{"compound": "Dy2MoSiO8", "space_group": "#119", "method": "r2SCAN meta-GGA", "volume [Å³/atom]": 13.2}
{"compound": "CoW2", "space_group": "#225", "method": "DFT (PBE)", "volume [Å³/atom]": 15.9}
{"compound": "ScTc", "space_group": "#221", "method": "r2SCAN meta-GGA", "volume [Å³/atom]": 16.9}
{"compound": "Cs3Co2O5", "space_group": "#19", "method": "HSE06 hybrid DFT", "volume [Å³/atom]": 20.8}
{"compound": "URh2B2C", "space_group": "I4/mmm", "method": "r2SCAN meta-GGA", "volume [Å³/atom]": 12.3}
{"compound": "ThSn2O6", "space_group": "#162", "method": "r2SCANh", "volume [Å³/atom]": 13.8}
{"compound": "VCoSi", "space_group": "#216", "measured": "VCoSi (Pnma): volume 12.23 Å³/atom (293 K, diffraction)", "method": "DFT (PBEsol)", "volume [Å³/atom]": 12.8}
{"compound": "YSn", "space_group": "#62", "method": "r2SCAN meta-GGA", "volume [Å³/atom]": 27.5}
{"compound": "KSb", "space_group": "P21/c", "measured": "volume 37.95 Å³/atom (diffraction)", "method": "DFT (PBE)", "volume [Å³/atom]": 39.7}
{"compound": "KPtAuO4", "space_group": "#62", "method": "r2SCAN meta-GGA", "volume [Å³/atom]": 16.0}
{"compound": "RhAs2", "space_group": "#14", "method": "r2SCAN meta-GGA", "volume [Å³/atom]": 17.5}
{"compound": "LiHg2InTe4", "space_group": "#121", "method": "DFT (PBEsol)", "volume [Å³/atom]": 33.4}